Task: estimate the DFT-r2SCAN result for amorphous Y0.6Al0.4O1.09N0.27 on GaN (remark: a learned potential made the glass).
Answer: gate insulator density ρ_ins 4.259 g/cc and insulator's high-frequency relative permittivity ε_∞ 3.765

Task: estimate the DFT-r2SCAN result for Bi4Cu3O12Sr (#204) (remark: metallic, and in good metals electrons carry most of the heat).
Answer: bulk/shear modulus ratio 2.46, longitudinal sound velocity 5.29 km/s, transverse speed of sound 2.72 km/s, Debye-averaged speed of sound 3.04 km/s, Debye temperature T_D 382 K and glass limit of κ_lat 1.1 W/(m·K)

Q: What does DFT-r2SCAN give for La4RuZn (#15)?
A: The unscreened plasma frequency is 1.90 eV, the v_F,rms is 2.00 ×10⁵ m/s, the ρ_0λ product is 29.5 ×10⁻¹⁶ Ω m², the minimum plasma frequency is 1.72 eV, the largest intraband plasma frequency is 2.10 eV and the ρ × λ (best axis) is 24.0 ×10⁻¹⁶ Ω m².

Q: What does r2SCAN+rVV10 give for R3m CsGeI3(11-20) on I-42d CdSnAs2(110)?
A: The work per unit area to separate the interface into two free surfaces is 0.26 J/m^2, the shortest nearest-neighbour distance across the interface is 3.16 Å and the interface dipole potential is -0.46 eV.

Task: estimate the DFT-HSE06 result for MnAg5 (Cmmm).
Answer: electronic DOS in a window of about ±0.2 eV centered on the Fermi energy 0.273 states/eV per atom, spin polarization ratio near the Fermi energy -13.48 % and maximum local spin moment 4.673 μ_B

Task: estimate the DFT-r2SCAN result for La3AsO3 (R-3).
Answer: DOS effective mass m_d* of the conduction band 0.58 m_0, effective DOS N_c (T = 300 K) 1.1e+19 cm^-3, energy offset of the second conduction band from the first 0.63 eV, hole effective mass 2.6 m_0, density-of-states mass m_d* for holes 7.1 m_0 and effective valence band density of states (300 K) 4.8e+20 cm^-3

Task: estimate the DFT-r2SCAN result for La2Zn4In3Ga (P-4m2).
Answer: bandwidth of hyperbolic dispersion 0.00 eV and mean imaginary dielectric constant ε₂ due to interband transitions at wavelengths of 800 to 2500 nm 30

Task: estimate the DFT-HSE06 result for K2CdSiTe4 (I-42m) (+2.4% shear strain between [110] and [001]).
Answer: computed lowest direct bandgap 1.875 eV

Q: What does r2SCAN+rVV10 give for NaLaCl4 (C2/c)?
A: The energy above the convex hull is 26 meV/atom, the energy of cohesion is 4.37 eV atom⁻¹ and the ρ is 3.25 g/cc.

Task: estimate the DFT-r2SCAN result for AlHNaP (#186) (under 10 GPa).
Answer: computed lowest direct bandgap 3.345 eV

Task: estimate the DFT-r2SCAN result for Pd5Te (#12).
Answer: 400–700 nm absorption cross section per volume of a sphere in water in the small-particle limit 19 μm²/μm³ and 700–1350 nm absorption cross section per volume of a sphere in water in the small-particle limit 4.8 μm²/μm³

Q: What does DFT-r2SCAN give for AgAuZr2 (#51)?
A: The formation energy from the elements is -0.37 eV atom⁻¹.

Task: estimate the r2SCAN shifted to the HSE06 gap with spin–orbit coupling result for GST124 (#55).
Answer: n_a(589 nm) 4.54, refractive index along the b axis at 589 nm 4.35 and n_c(589 nm) 4.43
When GeSb2Te4 (amorphous) is measured, the refractive index is 4.1 (film, at 650 nm).

Task: estimate the r2SCAN+rVV10 result for Ag2CsS4Ta (#40).
Answer: formation energy from the elements -0.91 eV atom⁻¹

Task: estimate the DFT-r2SCAN result for AlAsSi (#156) (temperature: 300).
Answer: phonon thermal conductivity along the c axis at 300 K from r2SCAN Boltzmann transport calculations 49.36 W/(m·K)

Task: estimate the r2SCAN+D3 result for orthorhombic lanthanum gallate.
Answer: bulk modulus K 184 GPa
In the lab, it shows a bulk modulus of 165 GPa (second-order Birch-Murnaghan fit to published V-P data).